Formula & Space group & System & Functional & Remark & Result & lab value \\
\hline
EuYTl₂ & P4/mmm & - & r²SCAN & - & real part of the dielectric constant at a wavelength of 633 nm -5.9; absorptive part ε_2 of the complex permittivity for 633 nm light 24 & - \\
Sr2YPd4Sn3 & P-4m2 & - & r²SCAN & - & reflectance dip wavelength 500 nm; minimum reflectance of the dip 42 % & - \\
SrMg₄Al & Pmma & - & r²SCAN & - & formation energy from the elements -0.07 eV/atom & - \\
CaTi2SnO6 & Amm2 & - & r2SCANh, of the electrons alone, at long wavelengths & - & n_max − n_min 0.056; RI 2.184 & - \\
Sr2Zn2As3 & C2/m & - & HSE & - & theoretical band gap 0.66 eV & - \\
Y₂Rh₄ZnGa₃ & P4̄m2 & - & r²SCAN & - & shear modulus of elasticity 26.8 GPa; Young's modulus 75.4 GPa; Poisson's ratio ν 0.41; crystallographic density D_x 8.13 g/cm^3; B 134 GPa; elastic anisotropy (universal index) 0.41 & - \\
Hf2Ge & I4/mcm & - & r²SCAN & - & lattice parameter a 6.595 Å; unit cell dimension c 5.268 Å; crystallographic density D_x 12.46 g/cm^3; mean nearest-neighbour (NN) spacing 2.758 Å; average bond length from Hf to its 15 closest atoms 3.198 Å & a = 6.596, c = 5.291 Å (polycrystal, X-ray powder diffraction) \\
Ba₂Li₃Ge & R3̄m & - & SCAN+rVV10 & doubtful: it relaxed to a cell whose proportions differ from the given one's by over 8% & atomic volume 28.7 Å3/atom & - \\
Hf5Te4 & I4/m & neutral Hf vacancy, site 8h at 0.31 0.37 0, Hf-rich & r²SCAN & - & energy of formation 0.96 eV & - \\
Ga₄Sb₃As & P4̄3m & holes & HSE06 + SOC & - & S (900 K, doping 1e+18 cm⁻³) -11 μV/K; S (900 K, doping 1e+19 cm⁻³) 228 μV/K; S (900 K, doping 1e+20 cm⁻³) 180 μV/K & - \\
fluorite-type PtSn₂ & - & - & optB88-vdW & - & density of states within about 0.4 eV of the Fermi energy 0.406 states/eV per atom & - \\
CuAlCr₄Te₈ & F4̄3m & neutral Cu-site vacancy, Cu-rich limit & r2SCAN+rVV10 & - & ΔE_f without atomic relaxation 0.25 eV & - \\
CuRuO₄ & Pnc2 & - & r2SCAN+DMFT at 600 K & - & share of the density of states projected onto magnetic ions at the poorer gap edge in dynamical mean-field theory (0 if there is no gap or a wide band sets it) 0.00 % & - \\
HgRuF5 & C2/c & - & r2SCAN+rVV10 & - & theoretical direct gap E_g^dir 0.38 eV; theoretical SOC-corrected band gap 0.38 eV & - \\
Ga2GeTe & I-42d & at 4 GPa & HSE & - & lowest ω_opt(Γ) (< 0 if imaginary) 53.95 cm^-1 & - \\
Gd & Cmme & - & r²SCAN & - & Drude plasma energy ħΩ_p 2.46 eV; RMS Fermi velocity 3.51 ×10⁵ m/s; ρλ 30.5 ×10⁻¹⁶ Ω m²; lowest free-carrier plasma energy 1.70 eV; ω_p,max 3.07 eV; resistivity × MFP along the best axis 20.9 ×10⁻¹⁶ Ω m² & - \\
ZnBeO₂ & P4₁2₁2 & - & r²SCAN & - & magnetization M 0.00 μB/atom & - \\
BiOF & P4122 & - & r²SCAN & - & atomic volume 20.1 Å3/atom & BiOF (P4/nmm): volume = 14.66 Å³/atom (diffraction) \\
(101̄2)-oriented Ta₂Ni₃Ga surface & P6₃/mmc & - & r²SCAN & - & WF 4.07 eV & - \\
orthorhombic NaTaO₃ & Pnma & - & r²SCAN & - & energy above the convex hull 0.0 meV per atom; energy of cohesion 6.41 eV/atom; crystallographic density D_x 7.15 g/cm^3; ΔH_f (incl. SOC) -2.895 eV/atom & density = 7.119 g/cm³ (perovskite type, X-ray cell volume), formation enthalpy = -1378 kJ/mol, or -2.856 eV/atom (orthorhombic perovskite, powder, 298 K, oxide melt solution calorimetry with thermochemical cycle) \\
Sc₂Pd₉Ag & P4/mmm & - & r²SCAN & - & bulk modulus 158 GPa & - \\
C₃₁H₄₁ClCuN₅O & P1 & - & r2SCAN+rVV10 & - & d_NN(N–H) 1.03 Å; d_NN(H–C) 1.08 Å; d_NN(N–C) 1.16 Å; d_NN(C–O) 1.23 Å; smallest carbon–carbon separation d_min 1.39 Å; d_NN(N–Cu) 1.95 Å & - \\
amorphous TiO2 & - & As on Ti's site, mean over sites & HSE & this method missed its lab check; a learned potential made the glass & E_t − E_V, vertical transition 0 → +1 1.84 eV; 0 → +1 charge transition level below the conduction band bottom, atoms fixed in the relaxed structure of charge state 0 2.39 eV; E_t − E_V, vertical transition 0 → -1 3.82 eV; 0 → -1 charge transition level below the conduction band bottom, atoms fixed in the relaxed structure of charge state 0 0.42 eV; E_t − E_V, vertical transition -1 → 0 0.90 eV; -1 → 0 charge transition level below the conduction band bottom, atoms fixed in the relaxed structure of charge state -1 3.35 eV & - \\
Ni₇Zn₃ & C2/m & - & MACE-MPA-0 (machine-learned potential) & - & bulk modulus 162 GPa & - \\